With PBEsol+DMFT, we obtain for BaSrNb2O6 (Fm-3m) (at 7.5 GPa) a Sommerfeld coefficient γ of 7.68 mJ/(mol K²).
With DFT-r2SCAN, we obtain for lithium metaplumbate (Li2PbO3) (C2/c) a vibrational entropy S_vib at T = 50 K of 10.2 J/(mol K), a vibrational entropy S_vib at T = 100 K of 35.4 J/(mol K), a vibrational entropy S_vib at T = 200 K of 90.6 J/(mol K), a vibrational entropy S_vib at T = 298 K of 135.6 J/(mol K), a vibrational entropy S_vib at T = 600 K of 229.8 J/(mol K) and a vibrational entropy S_vib at T = 1000 K of 303.6 J/(mol K).
With PBEsol+DMFT, we obtain for a (010)-oriented CrRh5 surface (Cmmm) (11.2 Å film) a Sommerfeld coefficient γ of 40.104 mJ/(mol K²).
With DFT-r2SCAN, we obtain for ordered LaGe0.5Si1.5 (Imm2) a hull distance of 15 meV atom⁻¹, a cohesive energy of 5.00 eV/atom, a density of states at the Fermi level of 0.47 per eV per atom, an unrenormalized Sommerfeld coefficient γ_0 of 3.33 mJ/(mol K²) and a crystal density of 5.38 g/cm3.
With DFT-r2SCAN, we obtain for Cr2MnAuN (Pmm2) a hull distance of 12 meV atom⁻¹, a cohesive energy of 4.15 eV/atom, a density of states at the Fermi level of 0.26 per eV per atom, an unrenormalized Sommerfeld coefficient γ_0 of 3.00 mJ/(mol K²), a crystal density of 9.45 g/cm3 and a formation energy with SOC of -0.484 eV/atom.
With PBEsol+DMFT, we obtain for ScPd8 (I4/mmm) a Sommerfeld coefficient γ of 19.512 mJ/(mol K²).
With DFT-r2SCAN, we obtain for Sr2Pt4Sn3Sb (P-4m2) a hull distance of 37 meV atom⁻¹, a cohesive energy of 4.71 eV/atom, a density of states at the Fermi level of 0.44 per eV per atom, an unrenormalized Sommerfeld coefficient γ_0 of 10.4 mJ/(mol K²), a crystal density of 10.2 g/cm3 and a formation energy with SOC of -0.812 eV/atom.
With r²SCAN+rVV10, we obtain for amorphous Ta40Ba31Ti17Ge12 oxide (remark: a learned potential made the glass) a vibrational entropy S_vib at 300 K of 2.72 k_B per atom and an E_ZPE of 66.7 meV atom⁻¹.
Calculations on Fe5Co24 (I-43m) with DFT-r2SCAN yield a hull distance of 61 meV atom⁻¹, a cohesive energy of 4.73 eV/atom, a density of states at the Fermi level of 0.93 per eV per atom, an unrenormalized Sommerfeld coefficient γ_0 of 63.8 mJ/(mol K²) and a crystal density of 8.80 g/cm3.
Calculations on AuGeSe (Pca21) with DFT-r2SCAN yield a hull distance of 38 meV atom⁻¹, a cohesive energy of 3.40 eV/atom, a density of states at the Fermi level of 0.47 per eV per atom, an unrenormalized Sommerfeld coefficient γ_0 of 3.30 mJ/(mol K²), a crystal density of 9.14 g/cm3 and a formation energy with SOC of -0.129 eV/atom.
With PBEsol+DMFT, we obtain for Nb2Co3Cu (R-3m) a Sommerfeld coefficient γ of 22.656 mJ/(mol K²).
With PBEsol+DMFT, we obtain for trimanganese silicide (Mn3Si) (Pmmn) a Sommerfeld coefficient γ of 32.176 mJ/(mol K²). When Mn3Si (Fm-3m) is measured, the Sommerfeld coefficient is 68.8 mJ/(mol K²) (roughly, at low temperatures, from the heat capacity, on a polycrystal).
With r²SCAN, harmonic, we obtain for BaIn2Te4 (Cccm) a high-to-low edge ratio of the lowest-lying vibrational band gap at the r2SCAN level (1 if no gap opens) of 1, a phonon zero-point energy computed with the r2SCAN functional of 17.7 meV atom⁻¹ and a vibrational contribution to the entropy at 298 K using the r²SCAN functional of 339.5 J/(mol K).
Calculations on Ti6ZnSn (Pm-3) with DFT-r2SCAN yield a hull distance of 35 meV atom⁻¹, a cohesive energy of 4.31 eV/atom, a density of states at the Fermi level of 1.06 per eV per atom, an unrenormalized Sommerfeld coefficient γ_0 of 20.00 mJ/(mol K²), a crystal density of 5.73 g/cm3 and a formation energy with SOC of -0.205 eV/atom.
With r²SCAN+rVV10, we obtain for a-Ge0.49Si0.08Te0.29Se0.14 (remark: a learned potential made the glass) a vibrational entropy S_vib at 300 K of 4.82 k_B per atom and an E_ZPE of 27.5 meV atom⁻¹.
With PBEsol+DMFT, we obtain for IrCo (Pm-3m) (on the lattice of IrAl) a Sommerfeld coefficient γ of 33.42 mJ/(mol K²).
With r²SCAN+rVV10, we obtain for a-Ti0.36Ta0.26Y0.2Zr0.18O2.03 (remark: a learned potential made the glass) a vibrational entropy S_vib at 300 K of 2.26 k_B per atom and an E_ZPE of 70.7 meV atom⁻¹.
Calculations on ordered Hf0.5Ti0.5Pt3 (P4/mmm) with DFT-r2SCAN yield a hull distance of 9 meV atom⁻¹, a cohesive energy of 6.67 eV/atom, a density of states at the Fermi level of 0.14 per eV per atom, an unrenormalized Sommerfeld coefficient γ_0 of 1.28 mJ/(mol K²), a crystal density of 18.6 g/cm3 and a formation energy with SOC of -1.004 eV/atom.
With r²SCAN+rVV10, we obtain for a-Ti0.61Hf0.39O2 (remark: a learned potential made the glass) a vibrational entropy S_vib at 300 K of 2.19 k_B per atom and an E_ZPE of 72.4 meV atom⁻¹.
Calculations on ScSbRu2O6 (C2/m) with PBEsol+DMFT yield a Sommerfeld coefficient γ of 21.86 mJ/(mol K²).
With r²SCAN+rVV10, harmonic, we obtain for ZnTeO4 (P2/c) a highest phonon frequency calculated with r2SCAN of 824 cm⁻¹, a vibrational contribution to the entropy at 298 K using the r²SCAN functional of 108.6 J/(mol K), a largest imaginary phonon frequency (r2SCAN, given as negative, 0 if none) of 0 cm⁻¹, a single-axis r.m.s. atomic displacement √⟨u²⟩ of Te at T = 0 K (r2SCAN meta-GGA) of 0.0282 Å, a tellurium phonon band centre ω_av (r2SCAN) of 252 cm⁻¹ and a tellurium mean force constant ⟨F⟩ calculated with r2SCAN of 711 N/m.
With PBEsol+DMFT, we obtain for NbMoRuCo (F-43m) (-1.2% uniaxial strain along [111]) a Sommerfeld coefficient γ of 18.252 mJ/(mol K²).
With DFT-r2SCAN, we obtain for Sr2Au3Zn4Ga (P-4m2) a hull distance of 16 meV atom⁻¹, a cohesive energy of 2.77 eV/atom, a density of states at the Fermi level of 0.45 per eV per atom, an unrenormalized Sommerfeld coefficient γ_0 of 10.6 mJ/(mol K²), a crystal density of 8.68 g/cm3 and a formation energy with SOC of -0.522 eV/atom.
With DFT-r2SCAN, we obtain for ScMg2Co (P4mm) a hull distance of 76 meV atom⁻¹, a cohesive energy of 3.12 eV/atom, a density of states at the Fermi level of 0.42 per eV per atom, an unrenormalized Sommerfeld coefficient γ_0 of 3.92 mJ/(mol K²) and a crystal density of 3.31 g/cm3.